| crystal | space group | system | method | mean atomic volume [Å³/atom] | experiment |
|---|---|---|---|---|---|
| orthorhombic ZnSO4 | Pnma | - | DFT (r2SCAN) | 11.4 | volume 11.55 Å³/atom (diffraction) |
| YRhH6 | R-3m | -3% uniaxial strain along [0001] | SevenNet-0 (machine-learned potential) | 8.8 | - |
| PbSe2 | Fd-3m | - | hybrid DFT (HSE06) | 29.7 | - |
| YNiIO6 | P312 | - | DFT (r2SCAN) | 12.3 | - |
| TiGa6 | P63/mmc | - | DFT (r2SCAN) | 16.9 | - |
| BaI2·2H2O | C2/c | - | DFT (r2SCAN) | 18.9 | - |
| BaSr2ZnTe4 | P2/m | - | MACE-MPA-0 (machine-learned potential) | 37.0 | - |
| cubic Ba3MgO | Pm-3m | +1% biaxial strain in the (001) plane | DFT (LDA) | 31.9 | - |
| tetragonal Rb5O | P4/mbm | - | optB86b-vdW | 56.1 | - |
| Ca3Ag2Al7 | R-3m | - | DFT (r2SCAN) | 20.2 | volume 20.31 Å³/atom (diffraction) |
| rhombohedral CsTlPb(CO3)AtF | R3m | - | DFT (r2SCAN) | 26.1 | - |
| orthorhombic Re2O7 | P212121 | - | rev-vdW-DF2 | 14.6 | volume 14.38 Å³/atom (diffraction) |
| monoclinic MnPtSe4 | P2/m | - | r2SCAN+rVV10 | 21.5 | - |
| LaMgPt2P2 | P-3m1 | - | DFT (r2SCAN) | 18.9 | - |
| schreibersite (Fe3P) | - | - | vdW-DF2 | 12.1 | - |
| ZnTiO3 | P-1 | - | r2SCAN+D3(BJ) | 13.8 | - |
| orthorhombic Ti5Cr | Cmmm | - | DFT (r2SCAN) | 17.0 | - |
| cubic ZrRuFeSn | P-43m | - | SevenNet-l3i5 (machine-learned potential) | 16.5 | - |
| orthorhombic In2Ga3As3S3 | Pmm2 | - | r2SCAN+rVV10 | 24.5 | - |
| chalcopyrite InGaP2 | - | - | hybrid DFT (HSE06) | 22.9 | - |
| cubic WNi3 | Pm-3n | - | PET-OMat-S (machine-learned potential) | 12.1 | - |
| tetragonal Sc6Co4NiPd | I4/mmm | - | hybrid DFT (HSE06) | 16.6 | - |
| hexagonal FeCoPt | P63/mmc | - | DFT-PBEsol | 12.5 | - |
| Ca10Al3Ti4Ta3Si10O50 | P-1 | - | DFT (r2SCAN) | 11.5 | - |
| orthorhombic Y2NpO6 | Immm | - | r2SCAN+rVV10 | 12.3 | - |
| tetragonal HfTiZnIn | P4mm | -1.2% biaxial strain in the (001) plane | MS-B86bl | 18.1 | - |
| tetragonal Ba2InO3F | P4/nmm | - | SevenNet-0 (machine-learned potential) | 18.2 | - |
| triclinic C12H12Cl4N2O2Pu | P-1 | - | r2SCAN+rVV10 | 12.2 | volume 12.38 Å³/atom (100 K, diffraction) |
| hexagonal ZrTaSi | P-62m | - | DFT (r2SCAN) | 17.9 | - |
| monoclinic RaSnCl5F | Cm | - | r2SCAN+SOC | 27.2 | - |
| hexagonal ZrMnB4 | P6/mmm | - | DFT (r2SCAN) | 9.0 | - |
| hexagonal Nb3Te4 | P63/m | - | DFT (r2SCAN) | 26.5 | volume 25.69 Å³/atom (diffraction) |